r²SCAN predicts that ZnCdGe2P4 [I-4, no. 82] (at 600 K) has a median free path (heat carriers) of 170 nm, a median speed (heat carriers) of 2.8 km/s and a median lifetime (heat carriers) of 56 ps.
Measurements on C2H6Zn (P21/c) at ambient pressure find a volume of 10.61 Å³/atom (150 K, diffraction). r2SCAN+D3(BJ) gives C2H6Zn [P2_1/c, no. 14] (at 2 GPa) a volume of 8.0 Å³/atom.
r2SCAN shifted to the HSE06 gap gives Pb2UO11Te3 [P2_1/c, no. 14] a refractive index at long wavelengths of 2.11, an electronic permittivity of 4.47, a refractive index at 589 nm of 2.18, a birefringence at long wavelengths of 0.060, a birefringence at 589 nm of 0.050 and a Abbe number of 22.
MACE-MPA-0 (machine-learned potential) gives YTiZr6 intermetallic [P-6m2, no. 187] an energy of formation of 0.08 eV/atom.
r2SCAN+rVV10 predicts that potassium bismuth plutonium telluride (K3Bi2PuTe6) [C2/m, no. 12] has an electron density of states mass of 12 m_e, an effective density of conduction states at 300 K of 1.1e+21 per cm³, a distance to the next conduction band of its spin of 0.00 eV, a hole density of states mass of 19 m_e, an effective density of valence states at 300 K of 2.1e+21 per cm³ and a distance to the next valence band of its spin of 0.11 eV.
PBEsol gives gallium tin selenide (Ga4SnSe7) [Pc, no. 7] an energy of formation of -0.55 eV/atom.
r2SCAN + spin-orbit coupling gives free carriers (electrons) in GaSi3C3N [Pm, no. 6] a Seebeck coefficient at 900 K (doping 1e+18 per cm³) of -594 μV/K, a Seebeck coefficient at 900 K (doping 1e+19 per cm³) of -397 μV/K, a Seebeck coefficient at 900 K (doping 1e+20 per cm³) of -211 μV/K and a Seebeck coefficient at 900 K (doping 1e+21 per cm³) of -101 μV/K.
r2SCAN+rVV10 predicts that the neutral point defect v_Ag in silver cadmium gallium telluride (AgCd2GaTe4) [I-42m, no. 121] (Ag-rich) has a defect formation energy of 0.67 eV.
r2SCAN+rVV10 shifted to the HSE06 gap gives Ba3LuYS6 [R-3c] an onset of direct absorption at 1 per μm of 3.26 eV, a theoretical onset above band gap of 0.06 eV, an onset of direct absorption at 10 per μm of 3.32 eV, a direct absorption at 589 nm of 0.00 per μm and an efficiency of an ideal solar cell 0.5 μm thick by direct absorption of 2.4 %.
r2SCAN+rVV10 with HSE06 band edges gives P63mc CdSe(10-10) on Fm-3m SrSe(100) a valence offset (film less substrate) of 0.239 eV and a conduction offset (film less substrate) of -1.24 eV.
r2SCAN+rVV10 gives C15H10CsNO5 [P2_1, no. 4] a quadrupole coupling size (N) of 3.30 MHz and a highest NQR line (N) of 2.50 MHz.
r²SCAN predicts that Y2Pd6P [Fm-3m] has an electrons per atom (filled shells, Y 4d) of 1.8, a band centre from the Fermi level (filled shells, Y 4d) of -3.61 eV, an electrons per atom (filled shells, Pd 4d) of 9.3, a band centre from the Fermi level (filled shells, Pd 4d) of -3.81 eV, an electrons per atom (filled shells, P 3p) of 3.6 and a band centre from the Fermi level (filled shells, P 3p) of -5.54 eV.